Simulation summary

Compound & Space group & Case & Method & Remark & Result & expt. \\
\hline
intermetallic Ru$_{2}$VGa & I4/mmm, No. 139 & - & r2SCAN meta-GGA & - & magnetic moment per atom 0.00 Bohr magnetons per atom & - \\
O$_{16}$PbSi$_{4}$Th$_{3}$ & C222, No. 21 & - & r²SCAN+rVV10 & - & magnetic moment per atom 0.00 Bohr magnetons per atom & - \\
intermetallic Rh$_{4}$Ga$_{5}$(010) surface & C2/m, No. 12 & - & PET-MAD & - & non-dissociative CO$_{2}$ adsorption energy for structures optimised and evaluated with a machine-learning interatomic potential -0.54 eV; CO$_{2}$ dissociation final-state energy E$_{FS}$ (adjacent fragments, ML potential energies and geometries) -0.71 eV & - \\
Os3Sb2As4 & P21 & - & HSE06 hybrid DFT & - & theoretical minimum direct band gap 1.43 eV & - \\
Si3O4BrCl3 & C2 & - & PBE0 & - & theoretical minimum direct band gap 7.58 eV; theoretical density 1.73 g/cc & - \\
lutetium yttrium aluminum oxide (LuYAl2O6) & Pmc2_1 & - & r2SCAN meta-GGA & - & theoretical density 6.84 g/cc; atomisation energy per atom 6.89 eV atom⁻¹ & - \\
hexagonal palladium monotelluride & - & - & GGA-PBEsol & - & mean density of states in a window of roughly ±0.2 eV centred on E$_{F}$ 0.532 states/eV per atom; polarization-averaged intraband plasma energy 5.930 eV; intraband plasma energy for polarisation parallel to the basal plane 5.408 eV; Drude ħω_p (c-axis component) 6.855 eV; direction-averaged ρλ 9.390 10⁻¹⁶ Ω m²; ρλ figure of merit for basal-plane transport 11.66 10⁻¹⁶ Ω m² & - \\
HIKLi & P4mm, No. 99 & - & GGA-PBE & doubtful & directionally averaged hole effective mass (harmonic mean) 0.706 m0 & - \\
BaIr$_{2}$P$_{2}$ (barium iridium phosphide) & I4/mmm, No. 139 & - & GGA-PBEsol & - & electron-phonon resistivity at 300 K 35.6 uOhm cm & - \\
B1 cadmium(II) oxide & - & under uniaxial strain of +1.6% in the [111] direction & r2SCAN meta-GGA & doubtful: the gap is so narrow that the bands may be crossed or inverted & theoretical VBM–CBM gap 0.07 eV & unstrained CdO (Fm-3m): optical gap = 2.5 eV (direct) \\
chalcopyrite zinc germanium arsenide & I-42d, No. 122 & - & PET-OMAD-S (machine-learned potential) & without LO-TO splitting & ω$_{max}$(Γ) 266 1/cm & highest zone-centre phonon = 276 cm⁻¹ (room-temperature micro-Raman) \\
NbW & P4/nmm & 2 + 2 superlattice & PW91 & - & mean density of states in a window of roughly ±0.4 eV centred on E$_{F}$ 0.647 states/eV per atom & - \\